| Crystal | Symmetry | System | measured | Theory | Remark | Result |
|---|---|---|---|---|---|---|
| orthorhombic Sr2Si | Pnma | - | - | r²SCAN | - | pressure coefficient of the band gap dE_g/dP -34.6 meV/GPa; computed change in band gap per unit volumetric strain 1.05 eV; computed aV (lowest direct gap) 1.05 eV; bulk modulus B 30.5 GPa |
| CaAg2SiF8 | #10 | - | - | r²SCAN | - | principal EFG component Vzz at the Ag site 8.14 ×10²¹ V/m²; Ag quadrupolar asymmetry parameter ηQ 0.38; principal EFG component Vzz at the Ca site 5.97 ×10²¹ V/m²; Ca quadrupolar asymmetry parameter ηQ 0.96; absolute value of eQV_zz/h at the calcium nucleus 5.89 MHz; highest nuclear quadrupole resonance frequency of calcium 1.14 MHz |
| MgZn3W4O16 | P2 | neutral Zn-on-W antisite (site 1 of 3), 24-atom cell | - | r²SCAN | - | net spin magnetisation per cell 4 μ_B; largest single-site spin moment (m_max) 0.931 μ_B |
| La6Ir2Se3S | #12 | - | - | r2SCAN+rVV10 | - | stiffness matrix element C11 126 GPa; stiffness matrix element C12 43.0 GPa; stiffness matrix element C13 56.2 GPa; stiffness matrix element C22 113 GPa; stiffness matrix element C23 55.1 GPa; stiffness matrix element C33 99.3 GPa |
| Y6ZnTe3Se2 | #12 | - | - | r2SCAN+rVV10 | - | shear modulus 40.5 GPa; elastic modulus (E) 101 GPa; Poisson's coefficient ν 0.25; calculated density 5.91 g/cm^3; bulk modulus B 67.6 GPa; universal anisotropic index 1.2 |
| C4H14Cl2N2OV | C2/c | - | - | r2SCAN+rVV10 | - | enthalpy of formation -0.53 eV/atom |
| LiN3 (lithium nitride) | #12 | valence-band holes | - | r2SCAN with spin–orbit coupling | - | thermopower S with 1e+18 carriers/cm³ at 900 K 823 μV K⁻¹; thermopower S with 1e+19 carriers/cm³ at 900 K 625 μV K⁻¹; thermopower S with 1e+20 carriers/cm³ at 900 K 428 μV K⁻¹; thermopower S with 1e+21 carriers/cm³ at 900 K 243 μV K⁻¹ |
| Rb2Li2CeSe4 (rubidium lithium cerium selenide) | #12 | - | - | r2SCAN+rVV10 | - | per-atom electron population of the occupied Rb(4p) states 6.0; band center ε_4p − E_VBM of occupied Rb states -10.28 eV; per-atom electron population of the occupied Ce(5d) states 2.2; per-atom electron population of the occupied Ce(4f) states 1.0; band center ε_4f − E_VBM of occupied Ce states -0.55 eV; per-atom electron population of the occupied Se(4p) states 4.9 |
| Ca3Mg2Al9 intermetallic | #71 | - | - | r²SCAN | - | unscreened plasma energy of the conduction electrons 4.04 eV; smallest principal Drude plasma energy ħω_p 3.57 eV; lowest plasmon energy ħω_pl 13.16 eV; −ε1/ε2 at 633 nm 0.05; solar absorptance at zero transmittance 35 %; T_lum (film thickness 10 nm) 12 % |
| Ag2MgTiS4 (silver magnesium titanium sulfide) | #82 | at a temperature of 300 K | - | r²SCAN | - | κph 0.64 W/(m·K); monoisotopic lattice thermal conductivity 0.65 W/(m·K); κph with boundary scattering for 100 nm grains 0.54 W/(m·K); thermal diffusivity of the lattice 0.39 mm²/s; volumetric heat capacity at constant volume 1.65 MJ/(m³ K); specific-heat-weighted anharmonic phonon linewidth in percent of frequency 6.9 |
| LaSeF | #62 | - | LaSeF (P4/nmm): band gap 2.3 eV (powder, diffuse reflectance) | HSE06 | - | computed electronic band gap 4.00 eV |
| Ag2MgSnTe4 | I-42m | holes | - | HSE06 with spin–orbit coupling | - | thermopower S with 1e+18 carriers/cm³ at 900 K 250 μV K⁻¹; thermopower S with 1e+19 carriers/cm³ at 900 K 417 μV K⁻¹; thermopower S with 1e+20 carriers/cm³ at 900 K 239 μV K⁻¹; thermopower S with 1e+21 carriers/cm³ at 900 K 104 μV K⁻¹ |
| PdAl2 | P-62m | - | - | LDA | - | cell volume per atom 14.6 A^3/atom |
| TiV5Mo4 intermetallic | #123 | - | - | r²SCAN | - | d ln μ/d ln V of the magnetic moment μ 7.63; bulk modulus B 195 GPa |
| YCoZn intermetallic | #12 | - | - | r2SCAN with spin–orbit coupling | - | orbital magnetic moment of cobalt with spins along the b axis 0.068 μ_B |
| CoNi5 | C2/m | - | - | r²SCAN | - | stiffness matrix element C11 330 GPa; stiffness matrix element C12 168 GPa; stiffness matrix element C13 160 GPa; stiffness matrix element C22 409 GPa; stiffness matrix element C23 88.6 GPa; stiffness matrix element C33 413 GPa |
| ZrTa2VSi2 (zirconium tantalum vanadium silicide) | #8 | - | - | MACE-MPA-0 (machine-learned potential) | - | lowest optical phonon frequency at Γ (imaginary shown as negative) 81.24 cm⁻¹ |
| LaAuS2 (lanthanum gold sulfide) | #58 | - | - | r²SCAN | without LO-TO splitting | highest optical phonon frequency at Γ 341 cm⁻¹ |
| Ni8Si2Sb | #12 | - | - | r²SCAN | - | lightness in the CIE L*a*b* color space 77; a* (CIELAB colour) 0.00; yellowness (b*) 6; chroma C* 6 |
| Ti2Rh intermetallic | #139 | -0.5% biaxial strain parallel to (100) | - | r2SCAN+D3(BJ)-ATM | - | mean density of states in a window of roughly ±0.2 eV centred on EF 0.424 states/eV per atom; ⟨vF⟩ 4.396 10⁵ m/s; E(ε) − E(0) 0.790 meV/atom; avg. in-plane stress (+ = tension) -1.661 GPa |
| FeCuAl2 intermetallic | #225 | - | - | r²SCAN | - | stiffness matrix element C11 203 GPa; stiffness matrix element C12 106 GPa; stiffness matrix element C44 121 GPa |
| Hg9(AsO4)4 | R3c | - | - | r2SCAN shifted to the HSE06 gap | - | direct absorption edge (α = 1 μm⁻¹) 3.17 eV; computed E_onset − Eg 0.11 eV; direct absorption edge (α = 10 μm⁻¹) 3.27 eV; direct optical absorption coefficient α at λ = 589 nm 0.00 per μm; ideal solar cell efficiency for a 0.5 μm thick absorber with direct absorption only 3.0 % |
| sapphire (Al2O3) | - | interstitial H adjacent to a N dopant on an O site | - | r²SCAN | N_O–H_i(+4) may not be converged; the host may rearrange around N_O–H_i(+4) | pair binding energy for N_O^{•••} + H_i^{•} -> (N_O–H_i)^{••••} (positive if bound) -0.90 eV |
| CrOCl | Pmmn | - | bulk modulus 29 GPa (orthorhombic FeOCl-type layered ambient phase, single crystal, single-crystal x-ray diffraction in diamond anvil cell) | r2SCAN+U+rVV10 | - | K0 50 GPa |
| Ca2Rh4InSb3 (calcium rhodium indium antimonide) | #115 | - | - | r²SCAN | - | unscreened plasma energy of the conduction electrons 3.57 eV; smallest principal Drude plasma energy ħω_p 3.02 eV; lowest plasmon energy ħω_pl 13.96 eV; −ε1/ε2 at 633 nm 0.33; solar absorptance at zero transmittance 41 %; T_lum (film thickness 10 nm) 36 % |
| FePd13 | C2/m | - | - | r²SCAN | - | average Fe Bader charge 0.86 e; average Pd Bader charge -0.07 e |
| Sn4SSe2Te | #123 | - | - | r²SCAN | - | cell volume per atom 27.9 A^3/atom |
| Ba4Zr3TeO12 | #229 | - | - | r²SCAN | - | K0 155 GPa |
| YbFe2Ge2 (ytterbium iron germanide) | #139 | (101) surface, terminated by Yb over Fe and, on the other side, terminated by Fe over Ge | - | r²SCAN | - | mean surface energy γ 1.47 J/m²; azimuthally averaged mean surface stress (tensile > 0) -0.1 N/m |
| Mg2CdZnO4 (magnesium cadmium zinc oxide) | #121 | interstitial H | - | r2SCAN with HSE06 band edges | - | (+1/0) donor level above the valence band 2.92 eV; (+1/0) donor level below the conduction band 0.07 eV |
| Mg3ZnSe4 (magnesium zinc selenide) | #215 | - | - | G0W0+BSE | - | median optical transition energy E_med 5.741 eV |
| Sr2CaIn2As4 (strontium calcium indium arsenide) | #12 | valence-band holes | - | HSE06 with spin–orbit coupling | - | thermopower S with 1e+18 carriers/cm³ at 900 K 126 μV K⁻¹; thermopower S with 1e+19 carriers/cm³ at 900 K 421 μV K⁻¹; thermopower S with 1e+20 carriers/cm³ at 900 K 246 μV K⁻¹; thermopower S with 1e+21 carriers/cm³ at 900 K 96 μV K⁻¹ |